{"compound": "Li2MgPdO3", "space_group": "Pmmn, #59", "system": "temperature: 300, mass of: Pd, mass: 24.3", "method": "Boltzmann equation in r2SCAN, with Pd's mass set to 24.3", "share of κ_lat due to interband phonon tunnelling at 300 K (r2SCAN, Boltzmann equation, mass substitution on one element) [%]": 4, "r2SCAN BTE 4ph share of heat-carrying phonon scattering at T = 300 K with mass substitution on one element [%]": 9, "mean free path Λ50 at which the normalized cumulative κ_lat reaches 0.5 (r²SCAN BTE, one element's mass modified, T = 300 K) [nm]": 24.5}
{"compound": "NaLi2Au", "space_group": "Fm-3m, #225", "method": "r2SCAN, for the best-conducting or the mean polarisation", "lowest plasmon energy (best-conducting or mean polarization) [eV]": 3.72}
{"compound": "Sn2CdZnO4", "space_group": "P4/mmm, #123", "method": "WC", "mean density of states in a window of roughly ±0.2 eV centred on EF [states/eV per atom]": 0.175}
{"compound": "KAgPo", "space_group": "P4/nmm", "method": "r2SCAN+rVV10", "total magnetic moment per atom [μB per atom]": 0.00}
{"compound": "double perovskite Ba2MnWO6", "space_group": "Fm-3m", "experiment": "ordered moment = 4.5 μB (cubic double perovskite, for Mn, 2 K, neutron powder diffraction)", "method": "DFT-PBE", "largest single-site spin moment (m_max) [Bohr magnetons]": 4.262}
{"compound": "matlockite-type BaFI", "space_group": "P4/nmm", "experiment": "volume = 28.74 Å³/atom (diffraction)", "method": "PET-OMAD-S (machine-learned potential)", "mean atomic volume [Å³/atom]": 28.0}
{"compound": "B3 zinc monoxide", "system": "under 15 GPa", "experiment": "ZnO (wurtzite, P63mc) at ambient pressure: hole mass = 0.59 m_e", "method": "RPBE", "hole conductivity effective mass (directional harmonic mean) [m₀]": 0.418}
{"compound": "LuRu", "space_group": "Pm-3m", "experiment": "volume = 18.45 Å³/atom (diffraction)", "method": "DFT-PBE", "mean atomic volume [Å³/atom]": 18.6}
{"compound": "Re2MnNiSi2", "space_group": "Cmcm, #63", "system": "spin polarization neglected", "method": "DFT-r2SCAN", "density ρ [g/cm^3]": 12.69, "cohesive energy (E_coh) [eV per atom]": 5.60, "density of states at the Fermi level [per eV per atom]": 0.635}
{"compound": "indium(II) sulfide", "system": "ultrathin sheet, 2L, θ = 180°, S atop S", "method": "PBE+D3(BJ)", "binding energy per unit area between the two layers [J/m²]": 0.180}
{"compound": "Ba2HfTiO6", "space_group": "Fm-3m, #225", "experiment": "BaHf0.5Ti0.5O3 (alloy, amorphous): optical gap = 4.6 eV (film, spectroscopic ellipsometry)", "method": "DFT-HSE06", "theoretical bandgap [eV]": 3.84}
{"compound": "antimony sesquioxide", "space_group": "Iba2, #45", "experiment": "Sb2O3 (senarmontite, Fd-3m): band gap = 4.2 eV", "method": "DFT-HSE06", "theoretical bandgap [eV]": 3.08}
{"compound": "lithium orthogermanate", "space_group": "Cmcm, #63", "method": "DFT-HSE06", "E_f [eV per atom]": -2.06}
{"compound": "BeSnF4", "space_group": "C2221", "method": "DFT-r2SCAN", "remark": "without LO-TO splitting", "ω_max(Γ) [cm^-1]": 899}
{"compound": "Zr2Mo2I5Cl9", "space_group": "P1", "method": "r2SCAN+U", "density ρ [g/cm^3]": 3.17}
{"compound": "Li2CdI4", "space_group": "R3m", "method": "r2SCAN+rVV10", "total magnetic moment per atom [μB per atom]": 0.00}